Within r²SCAN, monoclinic Nb₂FeCo [C2/m] is found to have a cell volume per atom of 14.5 Å³ per atom.
hexagonal hafnium lead carbide [P6₃/mmc] was studied in PBEsol, where its cell volume per atom equals 17.6 Å³ per atom.
monoclinic KNa₂POS₃ [Cm] was studied in r²SCAN, where its cell volume per atom equals 22.0 Å³ per atom.
Within r²SCAN, tetragonal actinium oxychloride [P4/nmm] is found to have a cell volume per atom of 21.6 Å³ per atom. As measured, AcOCl (P4/nmm) has a volume of 21.31 Å³/atom (diffraction).